DFT results

We ran r2SCAN+rVV10 on amorphous B0.65Si0.35O1.68 (remark: a learned potential made the glass) and found that its gravimetric density is 1.958 g/cc, its modulus of elasticity is 31.007 GPa, its average number of nearest neighbors per cation is 3.347, its average bond distance is 1.473 Å and its ΔE_f is -2.693 eV per atom. We ran r2SCAN+rVV10 on Ba2ZnS3 (barium zinc sulfide) (Pnma) and found that its elastic stiffness constant C11 is 95.5 GPa, its elastic stiffness constant C12 is 23.3 GPa, its elastic stiffness constant C13 is 31.2 GPa, its elastic stiffness constant C22 is 82.6 GPa, its elastic stiffness constant C23 is 36.6 GPa and its elastic stiffness constant C33 is 88.5 GPa. When Ta2PdS6 (C2/m) is calculated with r2SCAN+rVV10 with HSE06 band edges, the Fermi-level limit for hole doping measured upward from the top of the valence band is -0.34 eV and the n-type doping limit below the CBM is -1.01 eV. We ran r2SCAN+U + spin-orbit coupling on p-type carriers in Ca4NiO6 (calcium nickel oxide) (R-3c) (remark: The holes are so heavy that they may hop rather than move in bands, which the calculation assumes) and found that its maximum S²σ/τ at room temperature is 11 ×10¹⁰ W/(m K² s), its maximum S²σ/τ at 600 K is 13 ×10¹⁰ W/(m K² s) and its maximum S²σ/τ at 900 K is 14 ×10¹⁰ W/(m K² s). We ran r2SCAN+rVV10 on RbNaPtCl6 (P312) and found that its average electron effective mass is 6.70 mₑ. When ordered W0.875Mo0.125 (R-3m) is calculated with DFT (r2SCAN), the volumetric mass density is 18.08 g/cc, the formation energy ΔE_cp relative to the most competing phases is -1 meV atom⁻¹, the crystal binding energy relative to isolated atoms is 7.68 eV per atom and the DOS at E_F is 0.37 per eV per atom. We ran DFT (r2SCAN) on MgP2O6 (C2/c) and found that its bulk/shear modulus ratio is 1.51, its longitudinal acoustic velocity is 7.42 km s⁻¹, its v_t is 4.40 km s⁻¹, its average elastic wave velocity v_m is 4.87 km s⁻¹, its θ_D is 647 K and its theoretical minimum κ_L is 1.8 W m-1 K-1. When SmBiW2O9 (samarium bismuth tungsten oxide) (Pnma) is calculated with rVV10, the volume is 14.6 Å3/atom. Measurements on it find a volume of 14.09 Å³/atom (293 K, diffraction). When La2Ir2Ge (lanthanum iridium germanide) (C2/c) is calculated with DFT (r2SCAN), the EFG tensor eigenvalue V_zz for La is -13.6 ×10²¹ V/m², the asymmetry parameter of the electric field gradient at La is 0.95, the absolute value of eQV_zz/h at the lanthanum nucleus is 67.9 MHz, the highest-frequency La NQR line is 13.1 MHz and the EFG tensor eigenvalue V_zz for Ge is 2.71 ×10²¹ V/m². When TbCo4B4 (terbium cobalt boride) (P42/nmc) is calculated with DFT (r2SCAN), the largest local spin moment inside an atomic sphere, neglecting 4f moments is 0.79 μB and the E(best non-AM order) − E(best AM order) is -34 meV per magnetic atom. We ran SCAN+rVV10 on NaGdRuH6 (F-43m) (remark: doubtful) and found that its hole eff. mass (directional harmonic avg.) is 3.809 mₑ. When ordered In0.5Al1.5NAs (P3m1) is calculated with hybrid DFT (HSE06), the electronic density of states near the Fermi level (within about 0.2 eV) is 0.050 states/eV per atom. When AuAg2AsS4 (I-4) is calculated with DFT (r2SCAN), the average atomic basin volume of silver from Bader analysis is 22.0 Å3, the average atomic basin volume of gold from Bader analysis is 24.9 Å3, the average atomic basin volume of arsenic from Bader analysis is 15.3 Å3 and the average atomic basin volume of sulfur from Bader analysis is 24.0 Å3. We ran DFT (r2SCAN) on Ba(OCN)I (Pnma) and found that its modulus of rigidity (G) is 14.3 GPa, its modulus of elasticity is 36.9 GPa, its Poisson's coefficient ν is 0.29, its volumetric mass density is 4.26 g/cc, its bulk modulus is 29.5 GPa and its A_U is 0.07. When ordered Si0.5Sn0.5 (Pmna) is calculated with DFT-PBEsol, the volume is 26.3 Å3/atom. We ran DFT (r2SCAN) on Ga on Si's site in 4H-SiC (P63mc) and found that its charge-state transition level (0/-) referenced to the VBM is 0.11 eV. In experiments on SiC (4H, P63mc), the defect level above the valence band is 267 meV (for Ga, acceptor, cubic site, photoluminescence). We ran DFT (r2SCAN) on the La-Rh-Ga compound LaRhGa5 (P4/mmm) and found that its elastic stiffness constant C11 is 169 GPa, its elastic stiffness constant C12 is 34.5 GPa, its elastic stiffness constant C13 is 51.5 GPa, its elastic stiffness constant C33 is 161 GPa, its elastic stiffness constant C44 is 51.5 GPa and its elastic stiffness constant C66 is 43.5 GPa. We ran DFT (r2SCAN) on Ca2Pt4GaSi3 (calcium platinum gallium silicide) (P-4m2) and found that its worst-axis resistivity scaling figure of merit ρ_0 × λ is 38.9 ×10⁻¹⁶ Ω m². We ran DFT (r2SCAN) on Fr3HI2 (P-3m1) and found that its average electron effective mass is 0.44 mₑ. We ran DFT (r2SCAN) on the Mg-Ru-Pd-Sn compound MgRuPdSn (F-43m) and found that its incompressibility is 153 GPa. When a vacancy on the In sublattice in ordered AgIn0.5Ga0.5S2 (I-4) is calculated with r2SCAN with HSE06 band edges (remark: further charges may be stable), the charge-state transition level (3+/2+) referenced to the VBM is 0.04 eV, the charge-state transition level (3+/2+) under the CBM is 1.79 eV, the charge-state transition level (2+/+) referenced to the VBM is 0.15 eV, the charge-state transition level (2+/+) under the CBM is 1.68 eV, the charge-state transition level (2-/3-) referenced to the VBM is 1.54 eV and the charge-state transition level (2-/3-) under the CBM is 0.29 eV. When the Ca-Ta-Ir compound Ca2TaIr3 (P63/mmc) is calculated with DFT (r2SCAN), the volume-normalized absorption cross section of a small nanosphere in water (400–700 nm) is 14 μm²/μm³ and the volume-normalized absorption cross section of a small nanosphere in water (700–1350 nm) is 5.0 μm²/μm³. We ran r2SCAN+rVV10 with HSE06 band edges on a Se antisite on the Si site in SiSe2 (I4/mcm) (remark: further charges may be stable) and found that its 0–0 transition energy for hole capture starting from charge state -1 is 1.64 eV, its Franck–Condon relaxation energy on hole trapping by the -1 charge state is 0.82 eV, its ⟨ħω⟩ (h⁺ capture, initial q = -1) is 14 meV, its lower-bound Huang-Rhys factor for capture of a hole by the defect with charge -1 is 60.5, its classical nonradiative hole-trapping barrier (defect charge -1 before capture) is 0.20 eV and its emission peak energy for radiative hole capture in charge state -1 is 0.82 eV. We ran DFT (r2SCAN) on SmCoSb2 (samarium cobalt antimonide) (P4/nmm) (remark: metallic, and in good metals electrons carry most of the heat) and found that its carrier thermal conductivity LσT at room temperature calculated with PBEsol is 19 W m-1 K-1, its bulk/shear modulus ratio is 1.78, its longitudinal acoustic velocity is 4.04 km s⁻¹, its v_t is 2.29 km s⁻¹, its average elastic wave velocity v_m is 2.54 km s⁻¹, its θ_D is 266 K and its theoretical minimum κ_L is 0.59 W m-1 K-1. When CdMn7O12 (cadmium manganese oxide) (Im-3) is calculated with DFT (r2SCAN), the formation energy is -1.98 eV per atom. When the Y-Cu-Ga compound YCu4Ga (F-43m) is calculated with DFT (r2SCAN), the formation energy is -0.28 eV per atom. When amorphous Te0.64As0.27Ge0.09 is calculated with a learned potential, the specific mass is 5.359 g/cc, the atomic number density ρ_0 is 29.763 atoms/nm³ and the average coordination number is 2.579. When CsTiSnCl6 (C2) is calculated with r2SCAN+U+rVV10, the T_Curie is 0.74 K, the magnetic transition temperature (MFA) is 1.2 K, the θ_CW is 1.2 K, the width of the magnon spectrum is 1.4 meV, the stiffness constant D in the magnon dispersion E = Dq² is 3.3 meV Å² and the exchange stiffness constant is 0.00 pJ/m. When p-type carriers in AuAlTe2 (gold aluminum telluride) (Pccm) is calculated with r2SCAN + spin-orbit coupling, the maximum S²σ/τ at room temperature is 7.7 ×10¹⁰ W/(m K² s), the maximum S²σ/τ at 600 K is 21 ×10¹⁰ W/(m K² s) and the maximum S²σ/τ at 900 K is 34 ×10¹⁰ W/(m K² s). When Ag2MnF8 (silver manganese fluoride) (C2/m) is calculated with r2SCAN+U, the net magnetic moment μ is 0.00 μ_B/atom. We ran DFT (r2SCAN) on Al2Ga2N3P (R3m) (-1% isotropic strain within the (0001) plane) and found that its lattice parameter along the a axis is 3.249 Å, its cell length c is 33.18 Å, its volumetric mass density is 4.376 g/cc, its mean nearest-neighbour distance is 1.973 Å, its shortest N–neighbor distance in the first coordination shell is 1.891 Å and its longest N–neighbour distance in the first coordination sphere is 1.981 Å. When conduction electrons in double perovskite ReBa2LiO6 (Fm-3m) is calculated with r2SCAN + spin-orbit coupling, the maximum S²σ/τ at room temperature is 13 ×10¹⁰ W/(m K² s), the maximum S²σ/τ at 600 K is 30 ×10¹⁰ W/(m K² s) and the maximum S²σ/τ at 900 K is 37 ×10¹⁰ W/(m K² s).